Computed values

Calculations on Cr2MgO9P2 (Pnma) with HSE06 yield a largest sphere-integrated Cr moment magnitude of 2.47 μ_B.

Calculations on FeGdKO3 (Cmcm) with HSE06 yield a largest sphere-integrated Gd moment magnitude of 6.87 μ_B, a largest sphere-integrated Fe moment magnitude of 3.14 μ_B and a largest sphere-integrated O moment magnitude of 0.14 μ_B.

With HSE06, we obtain for CuO4W (P-1) a largest sphere-integrated Cu moment magnitude of 0.76 μ_B. As measured, CuO4W (triclinic cuproscheelite, P-1) has an ordered moment of 0.67 μB (for Cu).

With HSE06, we obtain for Ba4BiGa (C2/c) a largest sphere-integrated Ga moment magnitude of 0.12 μ_B.

Calculations on Ce3Rb2S6 (C2/m) with HSE06 yield a largest sphere-integrated Ce moment magnitude of 0.98 μ_B.

With HSE06, we obtain for CaCoO3 (P2_1/m) a largest sphere-integrated Co moment magnitude of 0.96 μ_B.

Calculations on Cs2PbNiCl6 (Fm-3m) with HSE06 yield a largest sphere-integrated Ni moment magnitude of 1.68 μ_B.

Calculations on B2CoO6Sn (R-3) with HSE06 yield a largest sphere-integrated Co moment magnitude of 2.67 μ_B.

Calculations on CdV2(P2O7)2 (P-1) with HSE06 yield a largest sphere-integrated V moment magnitude of 1.53 μ_B.

Calculations on Ca2O4Rh (I4_1/acd) with HSE06 yield a largest sphere-integrated Rh moment magnitude of 0.56 μ_B and a largest sphere-integrated O moment magnitude of 0.11 μ_B.

Calculations on CrMg30O32Y (P4/mmm) with HSE06 yield a largest sphere-integrated Cr moment magnitude of 3.84 μ_B.

Calculations on BiFePtO6 (P-31c) with HSE06 yield a largest sphere-integrated Fe moment magnitude of 3.97 μ_B.

With HSE06, we obtain for AgGa2Se4 (I-4) a largest sphere-integrated Ag moment magnitude of 0.14 μ_B and a largest sphere-integrated Se moment magnitude of 0.13 μ_B.

With HSE06, we obtain for NaSeBr4 (P-1) a largest sphere-integrated Se moment magnitude of 0.31 μ_B.

With HSE06, we obtain for CoGdO6Sr3 (R-3c) a largest sphere-integrated Gd moment magnitude of 6.86 μ_B.

With HSE06, we obtain for MnO8RbW2 (C2/m) a largest sphere-integrated Mn moment magnitude of 3.30 μ_B.